InAsO2 in R-3m, #166, same cell size and shape as InScO2 by GGA-PBEsol => wavenumber of the lowest-lying optical phonon at the Brillouin zone centre (negative if imaginary) 95.21 cm⁻¹
TiFeSi in Pnma, #62 by HSE (remark: doubtful) => calculated band gap E_g 0.32 eV
Eu2GaI in P21/m, #11 by r2SCAN+rVV10 => modulus of the Eu atomic spin moment with SO coupling 6.93 μB
rock-salt VN in Fm-3m, #225 by RPBE (remark: in its own antiferromagnetic order) => net spin moment 0.00 μ_B/atom
Sr2GaTaO6 in I4/m by AM05 => calculated smallest direct gap 4.051 eV
CuMgVO4 in Cmcm, #63, zinc atom occupying a copper lattice site (Zn_{Cu}), under the most favorable growth conditions for the defect by r2SCAN with HSE06 band edges (remark: further charges may be stable) => E_f(q = +1, E_F = E_VBM) -0.53 eV, E_f(q = 0, E_F = E_VBM) 1.10 eV
GaN in R3m, #160 by r²SCAN => B_0 197 GPa [experimental value: GaN (hexagonal, P63mc): bulk modulus 188 GPa]
ScSe2 in C2/m, #12, (20-1)-oriented surface, outermost layer Se, subsurface ScSe by r²SCAN => change in distance of the outermost Se atoms from the slab midplane on relaxation -0.07 Å
Ba2Zr2O5 in Imma by r²SCAN => Drude plasma energy ħΩ_p 0.45 eV, Fermi-surface rms average of v_F 2.24 ×10⁵ m/s, λ × ρ_0 573 ×10⁻¹⁶ Ω m², plasma frequency along the direction where it is lowest 0.09 eV, ħω_p (max) 0.62 eV, electrical resistivity times electron mean free path (ρ·λ) for transport along the best axis 332 ×10⁻¹⁶ Ω m²
NiAs-type MgTe in P63/mmc, -1% uniaxial strain along [1-100] by r²SCAN => directionally averaged hole effective mass (harmonic mean) 0.427 m_0, E_strained − E_unstrained 0.565 meV/atom, axial stress under uniaxial loading (tensile positive) -0.686 GPa
perovskite LaWN3 by r2SCAN with spin–orbit coupling (remark: The undoped crystal's own electrons and holes change the coefficient by 10 μV/K or more up to 10¹⁸ per cm³ at 900 K, and the second set's often at heavier doping and lower temperature too. Those values hang on the gap, and on giving electrons and holes the same relaxation time. r2SCAN usually makes a gap too narrow. HSE06 gives these bands a gap of 1.91 eV) => thermopower S (undoped, T = 900 K) -183 μV/K
MoPt2-type VPt2 by vdW-DF2 => enthalpy of formation -0.49 eV/atom [experimental value: formation enthalpy -111.6 kJ/mol (direct synthesis calorimetry at 1473 K)]
CuAuO2 in P63/mmc, #194 by r²SCAN => mean Cu spin moment together with the spin it induces in its surroundings 1.67 μB
MgV3Ru4 in P4/mmm, #123 by r²SCAN => unscreened Drude plasma frequency ħω_p 3.53 eV, minimum unscreened ħω_p over polarizations 1.51 eV, lowest plasmon frequency 11.53 eV, solar absorptance at zero transmittance 38 %, visible light transmittance of a 10 nm film 8 %, bandwidth of hyperbolic dispersion 0.00 eV
t-HfO2(001) grown on orthorhombic AlInN2(100) [wurtzite (11-20)] by r2SCAN+rVV10 => ideal work of separation (W_sep) 2.48 J/m2, shortest distance across the interface 1.77 Å, interface dipole 0.32 eV
PdSe in P42/m, #84 by r²SCAN => width of the hyperbolic energy window 0.00 eV, C*_ab 2, L* value 74, a* (CIE 1976 L*a*b*) 2, colour coordinate b* 0.0, fraction of incident solar radiation absorbed by a flat surface 51 %
WTi2Si6 in C222, #21 by PBEsol+DMFT => largest persistent d-electron local moment in the paramagnet 0.066 μB, largest unscreened (instantaneous) d-shell local moment 1.637 μB, mass enhancement factor 1.069
KEuMnH6 in F-43m, #216 by HSE => calculated minimum direct band gap 1.92 eV
Ca2YOsO6 in P21/c, #14 by r²SCAN => energy separation to the next valence band of the same spin 0.11 eV
Y6P3SeS2 in C2/m, #12 by r²SCAN => absorption cross section per unit volume of a small sphere in water from 400 to 700 nm 8.6 μm²/μm³, absorption cross section per unit volume of a small sphere in water from 700 to 1350 nm 31 μm²/μm³
hexagonal La2O3 in P-3m1, Al on La's site next to interstitial O by HSE => magnetic moment (q = +1) 1 μB, magnetic moment (q = 0) 0 μB, magnetic moment (q = -2) 0 μB
Sb2Te3 in P-3m1, #164, (0001)-oriented surface, outermost layer Te, subsurface Sb by r2SCAN+rVV10 => γ_surf 0.15 J/m2
ordered Hg0.5Cd0.5Te in Pmn21, #31, valence-band holes by r2SCAN with spin–orbit coupling (remark: The undoped crystal's own electrons and holes change the coefficient by 10 μV/K or more up to 10¹⁸ per cm³ at 300 K, up to 10¹⁹ at 600 K and up to 10²⁰ at 900 K, and the second set's often at heavier doping and lower temperature too. Those values, of which some even have their sign reversed, hang on the gap, and on giving electrons and holes the same relaxation time. r2SCAN usually makes a gap too narrow. HSE06 gives these bands a gap of 0.45 eV) => largest ratio of power factor to scattering time at room temperature 4.1 ×10¹⁰ W/(m K² s), largest ratio of power factor to scattering time at 600 K 12 ×10¹⁰ W/(m K² s), largest ratio of power factor to scattering time at 900 K 22 ×10¹⁰ W/(m K² s)
Ba3SrTa2S9 in P-3m1, #164 by GGA-PBEsol => electron effective mass 0.29 m_0